Simulation summary

[DFT (r2SCAN)] MoNbN3 [Cmcm, no. 63]: mean atomic volume = 11.3 A^3/atom
[DFT (PBEsol)] iridium monosilicide (IrSi) [P4/nmm, no. 129]: mean atomic volume = 13.7 A^3/atom; vs experiment: IrSi (Pnma): volume = 13.99 Å³/atom (diffraction)
[DFT (r2SCAN)] SmLaSiO5 [P-1, no. 2]: mean atomic volume = 14.0 A^3/atom
[DFT (r2SCAN)] Ru2Ca2CAs2 [C2/m, no. 12]: mean atomic volume = 18.3 A^3/atom
[r2SCAN+D3(BJ)] VSTe [P3m1]: mean atomic volume = 22.4 A^3/atom
[DFT (r2SCAN)] Ba3B2Se6 [R-3c]: mean atomic volume = 30.4 A^3/atom
[DFT (r2SCAN)] ZnIr6Hf5 [Immm, no. 71]: mean atomic volume = 16.8 A^3/atom
[DFT (PBEsol)] PdRb2F3Br [Amm2, no. 38]: mean atomic volume = 22.4 A^3/atom
[DFT (r2SCAN)] trirhenium nonachloride (ReCl3) [R-3m, no. 166]: mean atomic volume = 27.6 A^3/atom; vs experiment: volume = 26.13 Å³/atom (diffraction)
[DFT (r2SCAN)] LiSrIrF6 [P312]: mean atomic volume = 14.1 A^3/atom
[DFT (r2SCAN)] Cu3SrRb2F12 [C2/m, no. 12]: mean atomic volume = 14.9 A^3/atom
[DFT (r2SCAN)] Zn2RbP3O10 [C2/c, no. 15]: mean atomic volume = 15.4 A^3/atom
[MACE-MPA-0 (machine-learned potential)] Pb4SrSe5 [Immm, no. 71]: mean atomic volume = 30.5 A^3/atom
[r2SCAN+rVV10] OsKRbCl6 [P312, no. 149]: mean atomic volume = 32.0 A^3/atom
[DFT (r2SCAN)] Au2Pd [C2/m, no. 12], -3.6% uniaxial strain along [010]: mean atomic volume = 16.6 A^3/atom
[DFT (r2SCAN)] trititanium pentaoxide (Ti3O5) [C2/m, no. 12], no spin: mean atomic volume = 10.6 A^3/atom; vs experiment: Ti3O5 (C2/m): volume = 10.93 Å³/atom (diffraction)
[DFT (r2SCAN)] AgMnTe2 [R-3m]: mean atomic volume = 24.6 A^3/atom
[DFT (r2SCAN)] Th4N2Sb2SO [C222, no. 21]: mean atomic volume = 22.9 A^3/atom
[r2SCAN+U] U2O(PO4)2 [Cmce]: mean atomic volume = 15.8 A^3/atom
[MACE-MPA-0 (machine-learned potential)] 4H-zinc monosulfide [P6_3mc, no. 186]: mean atomic volume = 20.2 A^3/atom; vs experiment: volume = 19.81 Å³/atom (4-layer polytype, diffraction)
[DFT (r2SCAN)] Zn2Hg2Se3Te [P-4m2, no. 115]: mean atomic volume = 27.3 A^3/atom
[r2SCAN+rVV10] caesium potassium antimonide (CsK2Sb) [Fm-3m, no. 225]: mean atomic volume = 39.0 A^3/atom
[r2SCAN+rVV10] C6H5AgN2S [P2_12_12_1, no. 19]: mean atomic volume = 12.2 A^3/atom
[hybrid DFT (HSE06)] InCdSr [C2/m, no. 12]: mean atomic volume = 29.7 A^3/atom
[N12] InAlLa2O2 [P4mm, no. 99]: mean atomic volume = 22.3 A^3/atom
[r2SCAN+rVV10] SrGeSF [R-3m, no. 166]: mean atomic volume = 22.2 A^3/atom
[r2SCAN+rVV10] CrBi2Na3Se6 [C2/m, no. 12]: mean atomic volume = 24.5 A^3/atom
[AM05] cubic calcium zirconium hexafluoride [Fm-3m, no. 225], +2.4% biaxial strain in the (001) plane: mean atomic volume = 20.0 A^3/atom
[HISS] VNbF6 [I4/mmm, no. 139]: mean atomic volume = 16.6 A^3/atom
[DFT (r2SCAN)] B2 ZnDy: mean atomic volume = 22.2 A^3/atom
[DFT (r2SCAN)] Co5V4Sb5 [I-4, no. 82], -1% biaxial strain in the (100) plane: mean atomic volume = 16.5 A^3/atom
[r2SCAN+rVV10] molybdic anhydride-II: mean atomic volume = 12.3 A^3/atom; vs experiment: MoO3 (Pnma): volume = 12.68 Å³/atom (293 K, diffraction)